First-principles data

Within MS0, tetragonal intermetallic Hf3FeCo2 (P4/mmm) is found to have a density of states within about 0.2 eV of the Fermi level of 0.361 states/eV per atom, a spin polarisation near the Fermi level of 44.01 % and a largest spin moment on one atom of 1.375 μB.

Within optB88-vdW, tetragonal strontium iridium phosphide (SrIr2P2) (I4/mmm) (+3% uniaxial strain along [110]) is found to have a density of states within about 0.2 eV of the Fermi level of 0.469 states/eV per atom.

rhombohedral Cd5S3Se2 (R-3m) was studied in WC, where its density of states within about 0.2 eV of the Fermi level equals 0.127 states/eV per atom.

tetragonal barium calcium platinum nitride (BaCaPt2N2) (P-4m2) was studied in HISS, where its density of states within about 0.2 eV of the Fermi level equals 0.232 states/eV per atom.

antiperovskite AlTi3C was studied in DFT-PBEsol, where its density of states within about 0.2 eV of the Fermi level equals 0.586 states/eV per atom, its shear modulus (Hill average) equals 107.9 GPa, its Young's modulus (Hill average) equals 265.2 GPa, its elastic constant C11 equals 346.0 GPa, its elastic constant C12 equals 71.12 GPa and its elastic constant C44 equals 91.76 GPa. Experiment gives it a shear modulus of 83.4 GPa (powder) and a Young's modulus of 208.9 GPa (powder).

tetragonal yttrium nickel phosphide (YNiP2) (I-4m2) was studied in DFT (LDA), where its density of states within about 0.2 eV of the Fermi level equals 0.308 states/eV per atom and its mean Fermi velocity equals 6.124 10⁵ m/s.

tetragonal zinc lanthanum silicide (Zn2LaSi2) (P4/mmm) (on the lattice of Mg2LaSi2) was studied in DFT-HSE06, where its density of states within about 0.2 eV of the Fermi level equals 0.258 states/eV per atom.

rock-salt indium nitride (+3% uniaxial strain along [110]) was studied in PBEsol+D3, where its density of states within about 0.2 eV of the Fermi level equals 0.020 states/eV per atom, its energy relative to the unstrained cell equals 8.975 meV/atom and its uniaxial stress, positive in tension equals 7.742 GPa.

Within DFT-PBEsol, rhombohedral Zr6CSn (R-3) is found to have a density of states within about 0.2 eV of the Fermi level of 0.965 states/eV per atom, a shear modulus (Hill average) of 48.29 GPa, a Young's modulus (Hill average) of 126.5 GPa, an elastic constant C11 of 170.7 GPa, an elastic constant C12 of 70.06 GPa and an elastic constant C13 of 80.82 GPa.

Within MS1, cubic manganese(III) fluoride (Pm-3m) is found to have a density of states within about 0.2 eV of the Fermi level of 0.134 states/eV per atom, a spin polarisation near the Fermi level of 100 % and a largest spin moment on one atom of 3.807 μB. As measured, MnF3 (monoclinic, C2/c) has an ordered moment of 4 μB (for Mn, 4.2 K).

Pt2Mo-type Ni2V was studied in HSE12, where its density of states within about 0.2 eV of the Fermi level equals 0.539 states/eV per atom and its mean Fermi velocity equals 5.549 10⁵ m/s.

Within DFT-PBEsol, the tetragonal intermetallic MnFe2Ni (110) surface (P4mm) (6.9 Å film) (remark: doubtful) is found to have a density of states within about 0.2 eV of the Fermi level of 1.218 states/eV per atom, a spin polarisation near the Fermi level of -22.82 % and a largest spin moment on one atom of 3.343 μB.

tetragonal intermetallic PdNi4Zn5 (P4/mmm) was studied in HISS, where its density of states within about 0.2 eV of the Fermi level equals 0.212 states/eV per atom.

Within DFT (LDA), trigonal MoZrSe3Te (P3m1) (-0.5% biaxial strain in the (0001) plane) is found to have a density of states within about 0.2 eV of the Fermi level of 0.426 states/eV per atom, an energy relative to the unstrained cell of 0.587 meV/atom and a mean in-plane stress, positive in tension of -0.608 GPa.

Within HSE12, rhombohedral rhodium metal (R-3m) is found to have a density of states within about 0.2 eV of the Fermi level of 0.739 states/eV per atom and a mean Fermi velocity of 6.989 10⁵ m/s.

A (110)-oriented slab of intermetallic La2AgCu (about 8 Å thick, with Li for the outermost Ag) was studied in DFT-PBEsol, where its density of states within about 0.2 eV of the Fermi level equals 1.188 states/eV per atom.